Simulation summary

At the HSE06@PBE level, rhombohedral CdCl₂ in R3̄m (P = 1.5 GPa) shows a computed bandgap of 4.69 eV. Measurements on CdCl2 (R-3m) at ambient pressure find a band gap of 6.4 eV (single crystal, near-normal-incidence reflectance). According to CHGNet 0.3.0 (machine-learned potential), fluorite-type Ga₂Au (-2.4% uniaxial strain parallel to [001]) has a total energy per atom referenced to zero strain of 0.186 meV atom⁻¹ and an applied uniaxial stress (σ > 0 for tension) of 0.000 GPa. According to r²SCAN, CaIn6Sn2 in Fmmm has a net magnetization of 0.00 μB/atom. At the GFN1-xTB (tight binding) level, cubic AlB₃P₄ in P4̄3m shows a V/N of 14.3 Å^3/atom. At the AM05 level, fluorite-type PtAl2 in Fm-3m (at 4.5 GPa) (remark: without LO-TO splitting) shows a highest Γ-point phonon frequency of 321 cm^-1. According to r²SCAN+rVV10, tetragonal SnBa₃O₅ in I4cm has a net magnetization of 0.00 μB/atom. At the PBEsol+U level, tetragonal ordered BaTi₀.₅Zr₀.₅O₃ in P4/mmm shows a computed lowest direct band-gap energy E_dir of 2.382 eV. At the r²SCAN+rVV10 level, orthorhombic ZnHg₂Cs₂Po₄ in C222 shows a shear modulus of 8 GPa and an elastic modulus (E) of 21 GPa. According to PBEsol with the coupling to phonons, tetragonal NiCaGeH in P4/nmm has a γ of 4.39 mJ/(mol K²). According to r²SCAN+U, rhombohedral FeMnO₃ in R3̄ has a computed bandgap of 0.77 eV. At the GGA-PBEsol level, monoclinic ordered Hf₀.₅Ti₀.₅Si in P2₁/m shows a DOS near EF (about ±0.4 eV) of 0.352 states/eV per atom. At the GGA-PBEsol level, rhombohedral ordered In₀.₅Sc₀.₅N in R3m shows a formation energy from the elements of -0.88 eV atom⁻¹. At the optB88-vdW level, hexagonal CuLi₂P in P6₃/mmc shows a DOS near EF (about ±0.2 eV) of 0.082 states/eV per atom. According to r²SCAN+rVV10, orthorhombic LiGeBr₃ in Pna2₁ has a V/N of 25.6 Å^3/atom. At the r²SCAN+rVV10 level, orthorhombic NiCs₂Sb₂ in Cmmm (remark: the magnetic order is undecided) shows a net magnetization of 0.00 μB/atom. At the HSE06@PBE level, B1 CaS (P = 2 GPa) shows a computed lowest direct band-gap energy E_dir of 4.348 eV. As measured, CaS (Fm-3m) at ambient pressure has a smallest direct gap of 5.3 eV.